First-principles data

crystal	space group	theory	remark	result	measured
MgMnGe	P-62m, No. 189	r2SCAN	-	maximum atomic magnetic moment μ_max 3.70 μ_B; volume magnetization μ0M 0.00 T; unsigned degree of spin polarisation at EF 0.0 %; min(E_non-FM) − EFM -131 meV per magnetic atom	MgMnGe (P4/nmm): ordered moment 3.3 μB (powder, for Mn, 2 K, neutron diffraction)
Hg2FeWO6	C2/m, No. 12	r²SCAN+U	-	maximum atomic magnetic moment μ_max 3.77 μ_B; volume magnetization μ0M 0.00 T; min(E_non-FM) − EFM -15 meV per magnetic atom	-
Ca2RuRh3	R-3m, No. 166	r²SCAN+rVV10	-	maximum atomic magnetic moment μ_max 1.16 μ_B; volume magnetization μ0M 0.19 T; unsigned degree of spin polarisation at EF 11 %; min(E_non-FM) − EFM 41 meV per magnetic atom	-
Mn3O5	P2/m, No. 10	r²SCAN+U	-	maximum atomic magnetic moment μ_max 3.22 μ_B; volume magnetization μ0M 0.00 T; min(E_non-FM) − EFM -18 meV per magnetic atom	-
Rb3W2Br9	R3m	r²SCAN+rVV10	-	maximum atomic magnetic moment μ_max 1.27 μ_B; volume magnetization μ0M 0.00 T; min(E_non-FM) − EFM -135 meV per magnetic atom	-
FeCo2Zn	Fm-3m, No. 225	PBE	-	maximum atomic magnetic moment μ_max 2.66 μ_B; volume magnetization μ0M 1.24 T; unsigned degree of spin polarisation at EF 52 %; min(E_non-FM) − EFM 110 meV per magnetic atom	-
MnVO4	P21/c	r²SCAN+rVV10	-	maximum atomic magnetic moment μ_max 2.63 μ_B; volume magnetization μ0M 0.82 T; unsigned degree of spin polarisation at EF 100 %; min(E_non-FM) − EFM 5.2 meV per magnetic atom	-
EuTa3N5	Cmcm, No. 63	r2SCAN	-	maximum atomic magnetic moment μ_max 6.49 μ_B; volume magnetization μ0M 0.70 T; unsigned degree of spin polarisation at EF 9 %; min(E_non-FM) − EFM 5 meV per magnetic atom	-
WCo5P3	Amm2, No. 38	r2SCAN	-	maximum atomic magnetic moment μ_max 1.16 μ_B; volume magnetization μ0M 0.42 T; unsigned degree of spin polarisation at EF 60 %; min(E_non-FM) − EFM 4 meV per magnetic atom	-
FeTi3Te6	P-31m, No. 162	r2SCAN	-	maximum atomic magnetic moment μ_max 3.18 μ_B; volume magnetization μ0M 0.09 T; unsigned degree of spin polarisation at EF 80 %; min(E_non-FM) − EFM 13 meV per magnetic atom	-
NpNiB4	Pbam	r2SCAN	the magnetic order is undecided	maximum atomic magnetic moment μ_max 2.97 μ_B; volume magnetization μ0M 0.70 T; unsigned degree of spin polarisation at EF 3 %	-
AgTcCl6	Pc, No. 7	r²SCAN+rVV10	-	maximum atomic magnetic moment μ_max 1.77 μ_B; volume magnetization μ0M 0.13 T; unsigned degree of spin polarisation at EF 100 %; min(E_non-FM) − EFM 17.8 meV per magnetic atom	-
Ni11Fe4S16	P-3m1	r2SCAN	-	maximum atomic magnetic moment μ_max 3.44 μ_B; volume magnetization μ0M 0.21 T; unsigned degree of spin polarisation at EF 99 %; min(E_non-FM) − EFM -114 meV per magnetic atom	-
Cs3Mo2Br9	P6_3/mmc, No. 194	r²SCAN+rVV10	-	maximum atomic magnetic moment μ_max 1.91 μ_B; volume magnetization μ0M 0.00 T	-
Ag2CuO2	Immm	r2SCAN	-	maximum atomic magnetic moment μ_max 0.55 μ_B; volume magnetization μ0M 0.00 T; unsigned degree of spin polarisation at EF 0.0 %; min(E_non-FM) − EFM -19 meV per magnetic atom	-
Ba2AgO3	Immm	HSE06	-	maximum atomic magnetic moment μ_max 0.26 μ_B; volume magnetization μ0M 0.00 T	-
Y4NbTe5	I4/m, No. 87	r2SCAN	-	maximum atomic magnetic moment μ_max 1.96 μ_B; volume magnetization μ0M 0.00 T; unsigned degree of spin polarisation at EF 0.0 %; min(E_non-FM) − EFM -42 meV per magnetic atom	-
Cs2NiVI6	Fm-3m, No. 225	r²SCAN+rVV10	-	maximum atomic magnetic moment μ_max 2.79 μ_B; volume magnetization μ0M 0.16 T; min(E_non-FM) − EFM 5 meV per magnetic atom	-
SrCoTeO6	P312, No. 149	r2SCAN	the magnetic order is undecided	maximum atomic magnetic moment μ_max 0.77 μ_B; volume magnetization μ0M 0.10 T; min(E_non-FM) − EFM 0.0 meV per magnetic atom	-
Fe3CoP2	P2_1/m, No. 11	r2SCAN	-	maximum atomic magnetic moment μ_max 2.69 μ_B; volume magnetization μ0M 0.92 T; unsigned degree of spin polarisation at EF 54 %; min(E_non-FM) − EFM 40 meV per magnetic atom	-
HfMnRh2	P4/mmm, No. 123	r2SCAN	-	maximum atomic magnetic moment μ_max 4.14 μ_B; volume magnetization μ0M 0.00 T; unsigned degree of spin polarisation at EF 0.0 %; min(E_non-FM) − EFM -9 meV per magnetic atom	-
LiNbO3-type LiOsO3	R3c, No. 161	r2SCAN	-	maximum atomic magnetic moment μ_max 1.03 μ_B; volume magnetization μ0M 0.00 T	-
RaTi2OTe2	P4/mmm, No. 123	r2SCAN	-	maximum atomic magnetic moment μ_max 0.85 μ_B; volume magnetization μ0M 0.00 T; unsigned degree of spin polarisation at EF 0.0 %; min(E_non-FM) − EFM -135 meV per magnetic atom	-
ThMnH3	P4/mmm	r2SCAN	-	maximum atomic magnetic moment μ_max 2.40 μ_B; volume magnetization μ0M 0.00 T; unsigned degree of spin polarisation at EF 0.0 %; min(E_non-FM) − EFM -17.2 meV per magnetic atom	-